Formula, Space group, Case, expt., Method, Remark, Result
SrCo₄O₈, No. 12, -, -, r2SCAN+U, -, elastic constant (C11) 282 GPa; elastic constant (C12) 78.5 GPa; elastic constant (C13) 33.3 GPa; elastic constant (C22) 285 GPa; elastic constant (C23) 38.0 GPa; elastic constant (C33) 132 GPa
melt-quenched amorphous Si₁₉.₅Ge₉.₆Mg₆.₄O₆₄.₅, -, -, -, r2SCAN with HSE06's shift, a learned potential made the glass, calculated Tauc gap 5.200 eV; refractive index at 633 nm 1.567
(100) La₅ThW₂O₁₃Cl₅ surface, No. 2, -, -, r2SCAN+rVV10, -, surface energy 0.62 J/m²
CdAs₂O₆, No. 162, -, -, DFT-r2SCAN, -, electron effective mass 0.29 electron masses
cubic K₂PtCl₆(110) with a cubic AlP(110) overlayer, -, -, -, r2SCAN+rVV10 with HSE06 band edges, -, valence offset (film less substrate) 0.92 eV; conduction offset (film less substrate) 0.26 eV
AsS, No. 19, -, AsS (P21/c): bulk modulus 8.1 GPa (energy-dispersive X-ray diffraction), r2SCAN+rVV10, -, bulk modulus 9 GPa
Cs₂NaRuF₆, No. 225, -, -, DFT-r2SCAN, -, magnetic moment 0.00 μB per atom
Cs₃Rb₂OsO₆, No. 12, -, -, r2SCAN shifted to the HSE06 gap, -, refractive index at 589 nm (at 31° from a) 1.64; refractive index at 589 nm (at 28° from b) 1.90; refractive index at 589 nm (at 50° from c) 2.01
Ba₂Mg₆Sn₃, No. 189, -, -, DFT-r2SCAN, -, interband ε2 (0.5 eV) 21; interband ε2 (0.75 eV) 18; interband ε2 (1 eV) 11; interband ε2 (1.25 eV) 15; interband ε2 (1.5 eV) 19; interband ε2 (2 eV) 23
KCa₂LaF₈, No. 139, -, -, DFT-HSE06, -, calculated band gap 8.98 eV
Ba₂Zn₄In₃Sn, No. 115, -, -, DFT-r2SCAN, -, field gradient Vzz (Ba) 3.49 ×10²¹ V/m²; field gradient's asymmetry (Ba) 0.54; quadrupole coupling size (Ba) 19.9 MHz; highest NQR line (Ba) 10.4 MHz; field gradient Vzz (Sn) -14.4 ×10²¹ V/m²; field gradient's asymmetry (Sn) 0.00
YCo₃O₆, No. 12, "Mg atom occupying an Y lattice site, Δμ from equilibrium with the host's decomposition products", -, r2SCAN with HSE06 band edges, further charges may be stable, formation energy with Fermi level at valence band top (charge -1) 2.71 eV
α-Al₂O₃, No. 167, Ga-Zn pair (Ga_Al–Zn_Al), -, DFT-HSE06, shallow levels aren't counted, highest stable charge 1 e
Ti₂Pt₂InBi, No. 122, -, -, AM05, -, formation energy -0.59 eV per atom
1:2 ordered perovskite Ba₃MgNb₂O₉, -, "N atom occupying an O lattice site, Wyckoff 3e, x = 0.5, y = 0, z = 0", -, r2SCAN with HSE06 band edges, -, unpaired electrons (charge +2) 1; unpaired electrons (charge +1) 0.00; unpaired electrons (charge 0) 1; unpaired electrons (charge -1) 0.00
Ni₂Pt₇, No. 71, -, -, DFT-r2SCAN, -, largest atomic moment 1.06 μB; magnetisation 0.42 T; size of the spin polarisation at Fermi level 42 %; lead of parallel spins over the best other order 18 meV per magnetic atom
stannite Cu₂ZnSiS₄, -, -, -, DFT-r2SCAN, -, mean phonon frequency (Cu) 121 cm-1; mean phonon frequency (Zn) 141 cm-1; mean phonon frequency (Si) 377 cm-1; mean phonon frequency (S) 287 cm-1
Ga2SeS2, Cc, at 300 K, -, DFT-r2SCAN, -, lattice thermal conductivity (a) 6.1 W/(m K); lattice thermal conductivity (b) 5.6 W/(m K); lattice thermal conductivity (c) 8.9 W/(m K)
tetragonal MgGeAs₂(001) with a rhombohedral GeTe(112̄0) overlayer, -, -, -, r2SCAN+rVV10, -, work of separation 0.892 J/m²; shortest distance across 2.48 Å; interface dipole 0.00397 eV
Sr₃La₂Te₁₀, No. 139, -, -, DFT-r2SCAN, -, width of the clear window above the lowest plasmon 0.00 eV; width of the hyperbolic range of photon energy 1.36 eV; chroma C* 30; lightness L* 69; redness a* 21; yellowness b* 21
BeHg₂SSe₂, No. 44, -, -, DFT-r2SCAN, -, formation energy -0.42 eV per atom
YMg₂Au₄Sn, No. 166, -, -, DFT-r2SCAN, -, interband ε2 (0.5 eV) 52; interband ε2 (0.75 eV) 45; interband ε2 (1 eV) 46; interband ε2 (1.25 eV) 39; interband ε2 (1.5 eV) 23; interband ε2 (2 eV) 21
C₄H₄Br₂N₂, No. 2, -, -, r2SCAN+rVV10, -, mean Bader charge (C) 0.56 e; mean Bader charge (H) 0.09 e; mean Bader charge (N) -1.28 e; mean Bader charge (Br) -0.01 e
Al₂BiAs, No. 122, -, -, r2SCAN shifted to the HSE06 gap+SOC, -, calculated onset above band gap 0.17 eV; onset of direct absorption at 10 per μm 2.23 eV; direct absorption at 589 nm 5.5 per μm; efficiency of an ideal solar cell 0.5 μm thick by direct absorption 27.1 %
Ba2O, P4/nmm, -, -, DFT-r2SCAN, -, lowest optical phonon at the zone centre (negative if imaginary) 47.60 cm⁻¹
anti-K2NiF4-type Ca₄Bi₂O, -, -, -, r2SCAN+rVV10 and r2SCAN, -, strongest Raman line 163 cm-1; strongest Raman line percent of area 49; strongest Raman line efficiency 1200 ×10⁻⁹ per cm per sr; total Raman efficiency 2500 ×10⁻⁹ per cm per sr; mean electronic permittivity 8.69
Rh₃Pb₂S₂, No. 166, -, -, DFT-r2SCAN, -, resistivity times mean free path along worst axis 26.9 ×10⁻¹⁶ Ω m²
SrIr₂Sb₂, No. 12, -, -, DFT-r2SCAN, -, formation energy -0.54 eV per atom
ordered CuBSe₀.₅S₁.₅, No. 5, S antisite on the B site, -, r2SCAN with HSE06 band edges, further charges may be stable, unpaired electrons (charge 0) 1; unpaired electrons (charge -2) 1; unpaired electrons (charge -3) 0.00
EuGeS₃, No. 2, -, -, r2SCAN+rVV10 shifted to the HSE06 gap, -, refractive index at long wavelengths 2.47; electronic permittivity 6.08; refractive index at 589 nm 2.98; birefringence at long wavelengths 0.066; birefringence at 589 nm 0.299; onset of direct absorption at 1 per μm 1.88 eV
CuZn₂BS₄, No. 82, -, -, SevenNet-l3i5 (machine-learned potential), -, bulk modulus 77 GPa
CaPdIn₂, No. 63, -, -, DFT-r2SCAN, -, "rms displacement at 298 K (In, a) 0.097 Å; rms displacement at 298 K (In, b) 0.106 Å; rms displacement at 298 K (In, c) 0.090 Å"